Computed values

cubic perovskite RbTaO3, on the lattice of KTaO3 by DFT (PBEsol) -> mean electron mass 0.38 m_e
ordered Mg0.25Cd0.25Zn0.5S (P3m1) by DFT (PBEsol) -> elastic constant C13 45.58 GPa, elastic constant C33 120.3 GPa, elastic constant C44 19.39 GPa, Poisson's ratio (Hill average) 0.343, longitudinal speed of sound in a polycrystal 5.043 km/s, transverse speed of sound in a polycrystal 2.463 km/s
Ag6AuIn (P-6m2) by DFT (r2SCAN) -> volume 17.8 Å³/atom
CdCo4O8 (C2/m) by r2SCAN+U -> energy of formation -1.08 eV/atom
epsilon-NbN by DFT (r2SCAN) -> bulk modulus 279 GPa; vs experiment: NbN (hexagonal epsilon-NbN, P63/mmc): bulk modulus 360 GPa (powder, synchrotron XRD in diamond-anvil cell)
SmRhZn (Pnma) by DFT (r2SCAN) (remark: metallic, and in good metals electrons carry most of the heat) -> electronic thermal conductivity by Wiedemann Franz at 300 K 24 W/(m K), bulk over shear modulus 3.38, longitudinal sound speed 3.99 km/s, transverse sound speed 1.84 km/s, mean sound speed 2.07 km/s, Debye temperature 230 K, minimum lattice thermal conductivity 0.59 W/(m K)
GaAl2N3 (Imm2), -0.75% uniaxial strain along [001] by DD-r2SCANH -> calculated band gap 5.32 eV; vs experiment: GaAl2N3 (alloy, P63mc): band gap 4.87 eV (film, optical transmittance and reflectance)
Ag2MgP2S6 (C2/c) by DFT (r2SCAN) -> mean electron mass 0.36 m_e
F-43m ZnS(110) on I-42d CuGaS2(101), fit 2 by r2SCAN+rVV10 with HSE06 band edges -> valence offset (film less substrate) -0.779 eV, conduction offset (film less substrate) 0.442 eV
MgGaAlSe4 (I-4), negative charge carriers (e⁻) by r2SCAN + SOC -> Seebeck coefficient at 900 K (doping 1e+18 per cm³) -520 μV/K, Seebeck coefficient at 900 K (doping 1e+19 per cm³) -329 μV/K, Seebeck coefficient at 900 K (doping 1e+20 per cm³) -185 μV/K, Seebeck coefficient at 900 K (doping 1e+21 per cm³) -100 μV/K
ordered Hg0.5Zn0.5S (I-42d) by r2SCAN + SOC (remark: The undoped crystal's own electrons and holes change the coefficient by 10 μV/K or more up to 10¹⁸ per cm³ at 900 K, and the second set's often at heavier doping and lower temperature too. Those values hang on the gap, and on giving electrons and holes the same relaxation time. r2SCAN usually makes a gap too narrow. HSE06 gives these bands a gap of 1.62 eV) -> undoped conductivity over relaxation time (a, 600 K) 0.00037 ×10¹⁸ per Ω m s, undoped conductivity over relaxation time (a, 900 K) 0.017 ×10¹⁸ per Ω m s, undoped conductivity over relaxation time (c, 600 K) 0.00036 ×10¹⁸ per Ω m s, undoped conductivity over relaxation time (c, 900 K) 0.016 ×10¹⁸ per Ω m s
Ca3Zn9Al2 (Immm), (011) surface, ending in half a plane of Zn over Zn and CaZnAl by DFT (r2SCAN) -> work function 3.77 eV
A15 V3Ga, on the lattice of V3Al by hybrid DFT (HSE06) -> density of states within about 0.2 eV of the Fermi level 0.610 states/eV per atom, spin polarisation near the Fermi level -66.82 %
ordered Bi2Te2.5Se0.5 (C2/m) by r2SCAN+rVV10 (remark: has imaginary modes; may be too low, without LO-TO splitting) -> highest phonon frequency 153 cm-1
In7NSb6 (R3m) by DFT (r2SCAN) -> volume 32.4 Å³/atom
Sn3GeSe4 (Pm) by hybrid DFT (HSE06) -> calculated band gap 0.95 eV
Ba8AuBi5 (310) surface (I-4) by r2SCAN+rVV10 (remark: may be polar) -> surface energy 0.60 J/m2
BaPdCdGa (R3m), +1% uniaxial strain along [0001] by hybrid DFT (HSE06) -> calculated band gap 0.00 eV
CaPtAuAl2 (P4/nmm) by DFT (r2SCAN) -> mean Bader basin volume (Ca) 13.9 Å³, mean Bader basin volume (Pt) 37.9 Å³, mean Bader basin volume (Au) 29.1 Å³, mean Bader basin volume (Al) 8.2 Å³
Mn2AlB2 MAB phase (Cmmm), -1.2% biaxial strain in the (100) plane by DFT (PBEsol) -> volume 8.7 Å³/atom; vs experiment: unstrained Mn2AlB2 (Cmmm): volume 9.35 Å³/atom (diffraction)
NaSbSe2 (R-3m) by Hartree-Fock -> lowest optical phonon at the zone centre (negative if imaginary) -150.3 cm⁻¹
wurtzite AlN (P6_3mc), Ga incorporated on the Al sublattice paired with S incorporated on the N sublattice (Ga_Al–S_N) by DFT (r2SCAN) -> transition level above valence band (+1/0) 4.53 eV, transition level above valence band (0/-1) 4.72 eV
2D heterostructure WSSe/ZnPS3 by HSE06 with r2SCAN's spin-orbit shift -> calculated lower sheet's gap 3.43 eV, calculated upper sheet's gap 1.90 eV
ordered In0.5Ga1.5PBi (Amm2) by optB86b-vdW (remark: doubtful: it includes the strain energy of another functional's geometry) -> energy of formation -0.03 eV/atom